crystal, space group, case, method, remark, result, experiment
C₁₀H₁₀Br₂N₂, P-1, under 3 GPa pressure, LDA, -, mean electron effective mass 2.02 m_e, -
PdCo₂RhO₆, R3, "R3 chemical order, 75% hetero-pairs", PBEsol, -, lattice constant a 4.973 Å; lattice constant c 13.37 Å; density 7.360 g/cm³; mean distance to the nearest neighbour 1.933 Å, -
CsYTe₂, R3m, lattice parameters set to CsBiTe₂ values, LDA, -, calculated band gap 1.41 eV, -
D023 HfAl₃, I4/mmm, -, MS2, -, formation energy -0.41 eV/atom, "formation enthalpy = -0.3835 eV/atom (powder, 300 K, high-temperature direct drop calorimetry)"
CaMg₂Zn₃, P6₃/mmc, -, r²SCAN, -, elastic constant (C11) 85.6 GPa; elastic constant (C12) 38.0 GPa; elastic constant (C13) 24.2 GPa; elastic constant (C33) 84.4 GPa; elastic constant (C44) 25.5 GPa, -
SrCaPd2, P4/mmm, -, r²SCAN, -, reflectance (450 nm) 48 %; reflectance (550 nm) 61 %; reflectance (633 nm) 68 %; reflectance (650 nm) 69 %, -
KEuPS4, P21/m, -, r2SCAN+rVV10, -, distance to the next valence band of its spin 0.00 eV; distance to the valence top of the other spin 2.45 eV, -
C8H12N8O5, P-1, -, r2SCAN+rVV10, -, energy above hull 53 meV/atom; cohesive energy 4.82 eV/atom; density 1.77 g/cm³, -
LuSbBr₆, C2, -, rVV10, -, volume 33.6 Å³/atom, -
CaCuV₂O₇, P2/c, -, r²SCAN, -, energy above hull 3 meV/atom; cohesive energy 5.65 eV/atom; density 3.49 g/cm³, -
ZrRhCuSn, F-43m, -, r²SCAN, -, density of states within about 0.2 eV of the Fermi level 0.257 states/eV per atom; mean Fermi velocity 2.653 10⁵ m/s, -
K₃Ho₃US₈, R-3m, -, r2SCAN+rVV10, -, distance to the next valence band of its spin 0.05 eV, -
YScGe, I4/mmm, -, r²SCAN, -, net magnetic moment 0.29 μB/atom, -
Ba₅Sb₂OS, P4/mmm, -, r²SCAN, -, volume 36.7 Å³/atom, -
(0 0 1)-oriented EuCuOSe surface, P4/nmm, a half-occupied layer of Cu termination above Se, r²SCAN, -, tensile surface stress averaged over directions -0.8 N/m, -
CoFeRhO₄, P4₁22, -, r2SCAN+U, -, net magnetic moment 0.29 μB/atom, -
Y₂AgAu, P4/mmm, -, r²SCAN, -, nearest neighbours (Y–Au) 3.10 Å; nearest neighbours (Y–Ag) 3.14 Å, -
Mn(NH₂SO₃)₂·4H₂O, P2₁/c, -, r2SCAN+U+rVV10, -, site moments (Mn) 4.28 μB, -
C₁₇H₁₃NO₅, P-1, -, r2SCAN+rVV10, -, "electrons per atom (filled shells, N 2p) 3.6; band centre from the valence band top (filled shells, N 2p) -4.18 eV", -
TlSnAsTe₃, P2₁/m, -, r2SCAN+rVV10, -, states at Fermi level with spin-orbit coupling 0.12 per eV per atom, -
Ba2Ce(CO3)3F, P21/m, -, r2SCAN+U, -, electron mass (along b) 25 m_e, -
Cr2Ga0.5Al0.5C, P63/mmc, random alloy, r²SCAN, -, mean sizes of spin moments in atomic spheres (Cr) 1.78 μB; mean sizes of spin moments in atomic spheres (Al) 0.09 μB; mean sizes of spin moments in atomic spheres (Ga) 0.09 μB, -
In₃Al₂P₃As₂, R3m, under 3 GPa pressure, PBE0, without LO-TO splitting, highest zone-center phonon frequency 462 cm-1, -
Cu₃Al, Immm, -, r²SCAN, -, reflectance (450 nm) 51 %; reflectance (550 nm) 36 %; reflectance (633 nm) 87 %; reflectance (650 nm) 89 %, -